Q: What does r²SCAN give for tetragonal HfMnNi6 [P4/mmm]?
A: The volume-normalized absorption cross section of a small nanosphere in water (400–700 nm) is 10 μm²/μm³ and the volume-normalized absorption cross section of a small nanosphere in water (700–1350 nm) is 3.7 μm²/μm³.

Task: estimate the r²SCAN result for trigonal Ba3CdPu2O9 [P-3m1].
Answer: n-type DOS effective mass 23 m_0, CB effective density of states at 300 K 2.7e+21 per cm³, separation between the lowest conduction band and the next one of the same spin 0.34 eV, mh 15 m_0, valence band DOS mass 16 m_0 and effective valence band density of states (300 K) 1.6e+21 per cm³

Task: estimate the r²SCAN with spin–orbit coupling result for beta-GaTe (remark: The undoped crystal's own electrons and holes change the coefficient by 10 μV/K or more up to 10¹⁸ per cm³ at 600 K and up to 10¹⁹ at 900 K, and the second set's often at heavier doping and lower temperature too. Those values hang on the gap, and on giving electrons and holes the same relaxation time. r2SCAN usually makes a gap too narrow. HSE06 gives these bands a gap of 0.78 eV).
Answer: intrinsic conductivity per unit relaxation time (σ/τ) at T = 300 K 0.00029 ×10¹⁸ per Ω m s, intrinsic conductivity per unit relaxation time (σ/τ) at T = 600 K 0.059 ×10¹⁸ per Ω m s and intrinsic conductivity per unit relaxation time (σ/τ) at T = 900 K 0.45 ×10¹⁸ per Ω m s

Task: estimate the r²SCAN+rVV10 with HSE06 band edges result for Ti (10-11)/Ba3P4 (110) (remark: this method failed a lab check: a barrier's change between two metals on one substrate).
Answer: Ec − EF at the interface 0.41 eV and EF − Ev at the interface 0.66 eV

Q: What does r²SCAN give for orthorhombic FeNi3 [Cmmm]?
A: The calculated band-gap energy is 0.00 eV.

Q: What does r²SCAN shifted to the HSE06 gap with spin–orbit coupling give for cubic Ca12Bi4PN3 [Im-3m]?
A: The α_dir(589 nm) is 15 per μm and the ideal PCE at 0.5 μm absorber thickness (direct transitions only) is 17.7 %.

Task: estimate the r²SCAN+U result for scottyite (BaCu2Si2O7).
Answer: magnetization M 0.00 μB per atom

Task: estimate the r²SCAN+rVV10 result for trigonal La3SbTe2 [P-3m1].
Answer: density of states at the Fermi level 0.52 per eV per atom

Experimentally, Cu2CdGeS4 (Pmn21) has a highest zone-centre phonon of 388 cm⁻¹ (powder, 295 K, micro-Raman).
Q: What does GGA-PBEsol give for stannite Cu2CdGeS4 (remark: without LO-TO splitting)?
A: The top zone-centre optical mode is 369 cm^-1.

Task: estimate the r²SCAN result for rhombohedral Ni4CuZn3 [R-3m] (remark: elastically unstable).
Answer: mass density 9.03 g/cm3

Q: What does r²SCAN give for monoclinic Y3Au7Ge4 [C2/m]?
A: The Y 4d orbital occupancy per atom is 2.1, the centre of gravity of the occupied Y 4d states with respect to the Fermi energy is -2.94 eV, the Au 5d orbital occupancy per atom is 9.6, the centre of gravity of the occupied Au 5d states with respect to the Fermi energy is -5.12 eV, the Ge 4s orbital occupancy per atom is 1.5 and the centre of gravity of the occupied Ge 4s states with respect to the Fermi energy is -9.07 eV.

Q: What does r²SCAN+rVV10 give for a-Mg0.39Al0.37Hf0.24O1.43 (remark: a learned potential made the glass)?
A: The high-frequency dielectric constant ε∞ is 3.27 and the ε(0) is 12.2.

Q: What does r²SCAN+U give for sarcopside Fe3(PO4)2 [P2_1/c]?
A: The Fe-projected mean phonon frequency is 197 cm^-1, the P-projected mean phonon frequency is 635 cm^-1 and the O-projected mean phonon frequency is 508 cm^-1.

Task: estimate the HSE06 with spin-orbit coupling result for trigonal SbSe [P-3m1].
Answer: HSE06 band gap including spin–orbit coupling 0.00 eV, E_inv (HSE06, negative for inverted bands) -0.30 eV and topological gap (HSE06) 0.00 eV

Task: estimate the GGA-PBEsol result for orthorhombic InGa3PAs3 [Pmm2].
Answer: ΔHf -0.28 eV per atom

Task: estimate the r²SCAN result for orthorhombic GeRuSe [Pmn2_1] (remark: signs depend on the cell's orientation).
Answer: nonlinear optical coefficient d33 -356 pm/V, nonlinear optical coefficient d31 -83.9 pm/V and nonlinear optical coefficient d32 14.6 pm/V